First-principles data

TaIrNi (Imm2); DFT (LDA); calculated band gap 0.00 eV
Y3Bi2Te (P-3m1, #164); r²SCAN+rVV10; formation energy -1.30 eV/atom
carbon monoxide (P213, #198); rev-vdW-DF2; volume 21.0 Å³/atom
RbMnCl3·2H2O (P-1, #2); DFT-HSE06; calculated band gap 5.31 eV
MnSn2TaO8 (Cmmm, #65); r²SCAN+U (remark: has imaginary modes); most imaginary phonon frequency -293 cm-1; highest phonon frequency 848 cm-1
Nb4C3N (Cmmm, #65); r²SCAN+SOC; volume 11.2 Å³/atom
GaAlB3N5 (R3m, #160); DFT-PBEsol; elastic constant C13 102.2 GPa; elastic constant C33 738.8 GPa; elastic constant C44 130.0 GPa; Poisson's ratio (Hill average) 0.247; Vickers hardness (empirical estimate) 24.85 GPa; longitudinal speed of sound in a polycrystal 10.77 km/s
SrOsO3 (Pnma, #62); DFT-r2SCAN; bulk modulus 200 GPa
C4H6N2O6 (P-1, #2); r²SCAN+rVV10; bulk modulus 21 GPa
Ca2ErUO6 (R3); r²SCAN+U; distance to the next valence band of its spin 1.37 eV; distance to the valence top of the other spin 1.27 eV
trimanganese silicide (P63/mmc, #194), 120° spin configuration; DFT-PBEsol; volume 11.0 Å³/atom; vs measured: Mn3Si (Fm-3m): volume = 11.67 Å³/atom (diffraction)
Pd2AgB (R-3m); DFT-r2SCAN; elastic constant (C11) 177 GPa; elastic constant (C12) 80.8 GPa; elastic constant (C13) 127 GPa; elastic constant (C33) 190 GPa; elastic constant (C44) 50.1 GPa; elastic constant (C14) 24.3 GPa
Y4MgSe7 (Cm, #8); HSE06 + spin-orbit coupling; undoped conductivity over relaxation time (best conducting, 600 K) 1.5e-05 ×10¹⁸ per Ω m s; undoped conductivity over relaxation time (best conducting, 900 K) 0.0020 ×10¹⁸ per Ω m s; undoped conductivity over relaxation time (second, 600 K) 1.3e-05 ×10¹⁸ per Ω m s; undoped conductivity over relaxation time (second, 900 K) 0.0015 ×10¹⁸ per Ω m s; undoped conductivity over relaxation time (third, 600 K) 9.7e-06 ×10¹⁸ per Ω m s; undoped conductivity over relaxation time (third, 900 K) 0.0012 ×10¹⁸ per Ω m s
In2AsP (P-4m2, #115), O replacing P; DD-RSH-CAM; transition level above valence band (+1/0) 0.90 eV; transition level below conduction band (+1/0) 0.03 eV
Rb4NaLu3Ta2O12 (P21212, #18), gap: HSE06, wavelength: 589, thickness: 500; r²SCAN with independent particles and HSE06's gap, at 589 nm; refractive index at 589 nm, if that lies below the direct gap 1.84; birefringence at 589 nm, if that lies below the direct gap 0.073
AgNiInF6 (P-31c, #163); r²SCAN+U and HSE06; strongest infrared line 369 cm-1; strongest infrared line's intensity 803 km/mol; total infrared intensity 1681 km/mol; highest polar longitudinal frequency 501 cm-1
ZrTiRu (Cmcm); DFT-r2SCAN; unscreened plasma energy of free electrons 3.79 eV; least unscreened plasma energy over polarisations 3.04 eV; lowest plasmon 14.39 eV; sunlight absorbed by an opaque piece 41 %; daylight through a 10 nm film 17 %; width of hyperbolic range 0.00 eV
Cs6Te2Se (Immm, #71); r²SCAN+rVV10 shifted to the HSE06 gap; calculated onset above band gap 0.49 eV; onset of direct absorption at 10 per μm 3.46 eV; direct absorption at 589 nm 0.00 per μm; efficiency of an ideal solar cell 0.5 μm thick by direct absorption 2.9 %
CdZn4S3Te2 (Imm2, #44), (010) surface, 8.1 Å thick film; DFT-r2SCAN; mean distance to the nearest neighbour 2.390 Å; distance between the film's outermost nuclei 7.362 Å; shortest distance between two atoms 2.272 Å
TaIn3 (I4/mmm); PET-OMat-S (machine-learned potential); volume 21.4 Å³/atom
Mg2CdTe3 (Cc), (010) surface, 13.7 Å film; HISS; surface ionization energy 6.50 eV
Tl3WO3F3 (R3, #146); TASK; calculated band gap 4.94 eV
CaLaMgAg (P4mm, #99); DFT-r2SCAN; width of hyperbolic range 0.00 eV; mean interband ε2 from 800 to 2500 nm 38
lanthanum oxide (R-3, #148); DFT-r2SCAN; field gradient Vzz (O) 1.82 ×10²¹ V/m²; field gradient's asymmetry (O) 0.31; quadrupole coupling size (O) 1.13 MHz; highest NQR line (O) 0.333 MHz